DFT results

## wurtzite gallium nitride
PBE+D3 results
average volume per atom: 11.6 Å³/atom
experiment: volume 11.52 Å³/atom (diffraction)

## tetragonal B2 Ir2 La1 (I4/mmm)
r2SCAN meta-GGA results
crystal density: 11.58 g/cm3
atomization energy per atom: 6.88 eV/atom
DOS at EF: 0.29 per eV per atom

## Cs2TlSrBr5 (P21)
r2SCAN meta-GGA results
crystal density: 4.05 g/cm3
E_hull (compound itself excluded from the hull): 47 meV atom⁻¹
atomization energy per atom: 3.22 eV/atom

## epsilon-tantalum nitride (P-62m), at 6 GPa
DFT-LDA results
average volume per atom: 10.8 Å³/atom
experiment: TaN (P-62m) at ambient pressure: volume 11.34 Å³/atom (diffraction)

## orthorhombic C4 Hf3 Zr1 (Pmmm)
r2SCAN meta-GGA results
average volume per atom: 12.6 Å³/atom

## tetragonal Mg1 O4 Sn3 (I4mm), sheet, 1 layer
vdW-DF-C09 results
energy of cleavage: 0.54 J/m2

## rhombohedral Ca2 I1 P1 (R-3m), -1.6% biaxial strain in the (11-20) plane
DFT (PBEsol) results
lowest optical phonon frequency at Γ (imaginary shown as negative): 74.60 cm⁻¹
average lattice thermal conductivity at 300 K: 2.838 W m-1 K-1
lattice contribution to the thermal conductivity normal to the c axis at 300 K: 3.233 W m-1 K-1
lattice thermal conductivity κL along c at 300 K: 2.049 W m-1 K-1
mean phonon thermal conductivity κph at 300 K, excluding phonon-isotope scattering: 2.849 W m-1 K-1

## rhombohedral Al3 Ga1 O6 (R3), +2.4% biaxial strain in the (0001) plane, other dimensions held
DFT (PBE) results
CBM effective mass: 0.34 m_0

## orthorhombic Ag3 B5 O9 (P212121)
r2SCAN meta-GGA results
bulk elastic modulus: 81 GPa

## Si with 10% Ge, doped with 10^19.25 cm⁻³ B, grown at 800 °C
r²SCAN results
remark: in holes, at the solubility limit
log₁₀(doping limit/cm⁻³): 19.32

## rutile germanium dioxide (P42/mnm), +0.75% biaxial strain in the (001) plane
HSE06@PBE results
calculated energy band gap: 3.33 eV
experiment: unstrained GeO2 (rutile, P42/mnm): band gap 4.68 eV (10 K, optical absorption)

## TaWC2 (P-6m2)
DFT (PBEsol) results
average volume per atom: 10.8 Å³/atom

## cubic B1 Hf1 Lu1 Ru6 (F-43m)
r2SCAN meta-GGA results
E_f: -0.29 eV/atom

## triclinic Br7 Hg1 Ta1 (P1)
r²SCAN+D4 results
crystal density: 5.08 g/cm3
E_hull (compound itself excluded from the hull): 35 meV atom⁻¹

## trigonal C2 K2 Pd1 (P-3m1), +1% uniaxial strain along [0001]
DFT (PBEsol) results
remark: doubtful
average lattice thermal conductivity at 300 K: 7.259 W m-1 K-1
lattice thermal conductivity κL along c at 300 K: 17.79 W m-1 K-1
mean phonon thermal conductivity κph at 300 K, excluding phonon-isotope scattering: 7.431 W m-1 K-1

## monoclinic Ag1 Cs1 S3 (C2/c)
r²SCAN+rVV10 results
net spin moment: 0.00 μ_B/atom

## monoclinic B2 F7 Rb1 (C2)
r2SCAN meta-GGA results
crystal density: 2.77 g/cm3
E_hull (compound itself excluded from the hull): 11 meV atom⁻¹
atomization energy per atom: 5.03 eV/atom

## HfTaC2 (P4/nmm)
DFT (PBEsol) results
lowest optical phonon frequency at Γ (imaginary shown as negative): 112.7 cm⁻¹
phonon contribution to the basal-plane electrical resistivity at 300 K: 23.71 uOhm cm
300 K lattice-scattering resistivity along c: 23.70 uOhm cm
λ: 0.584
electron mean free path λ (300 K): 5.796 nm

## tetragonal Ca1 O9 Pb2 Ti3 (P4mm)
WC results
calculated lowest direct bandgap: 2.619 eV

## cubic Ca1 S4 Sr3 (Pm-3m)
DFT (PBE) results
CBM effective mass: 0.41 m_0

## TiN (P63/mmc)
r2SCAN meta-GGA results
modulus of rigidity: 195 GPa
Young's modulus of elasticity: 478 GPa
experiment: TiN (Fm-3m): Young's modulus 440 GPa; TiN (cubic, Fm-3m): shear modulus 192 GPa

## rhombohedral As2 Au15 Ba2 (R-3m)
r2SCAN meta-GGA results
crystal density: 14.19 g/cm3
E_hull (compound itself excluded from the hull): 89 meV atom⁻¹
atomization energy per atom: 3.47 eV/atom
DOS at EF: 0.32 per eV per atom

## S5 Te3 W4, sheet
r2SCAN meta-GGA results
remark: doubtful: it includes the strain energy of another functional's geometry
alloy formation energy referenced to the corresponding WTe2 and WS2 sheets: -31.45 meV atom⁻¹

## tetragonal Cs1 F6 Hg2 K1 (P4/mmm)
r2SCAN meta-GGA results
crystal density: 6.07 g/cm3
E_hull (compound itself excluded from the hull): 24 meV atom⁻¹
atomization energy per atom: 2.94 eV/atom

## 2H-aluminum nitride, +1% biaxial strain in the (0001) plane, other dimensions held
DFT (PBEsol) results
strain energy Es: 3.232 meV atom⁻¹
direction-averaged in-plane stress σip (positive for tension): 4.953 GPa

## monoclinic I1 In1 Te1 (P21/c)
r2SCAN meta-GGA results
electronic part of the relative permittivity at the r²SCAN level: 6.27

## cubic Ag1 Cu2 Ge1 (Fm-3m)
PET-OMat-S (machine-learned potential) results
E_f: 0.10 eV/atom

## hexagonal Bi2 Ir1 Zr6 (P-62m)
PBEsol with the coupling to phonons results
electronic specific heat coefficient γ: 21.78 mJ/(mol K²)

## CrReB (Ima2)
r2SCAN meta-GGA results
crystal density: 13.15 g/cm3
E_hull (compound itself excluded from the hull): 15 meV atom⁻¹
atomization energy per atom: 6.01 eV/atom
DOS at EF: 0.78 per eV per atom

## dolomite-type SrSn(BO3)2 (R-3)
r2SCAN meta-GGA results
E_f: -2.62 eV/atom

## cubic Fe1 H6 Sr2 (Fm-3m), gap: G0W0, wavelength: 589, thickness: 500
r²SCAN with independent particles and G0W0's gap, at long wavelengths results
zero-frequency IPA refractive index n(0): 1.97
Δn(ω→0) in the IPA: 0.000

## VFe2B2 (Cmmm)
r2SCAN meta-GGA results
E_f: -0.42 eV/atom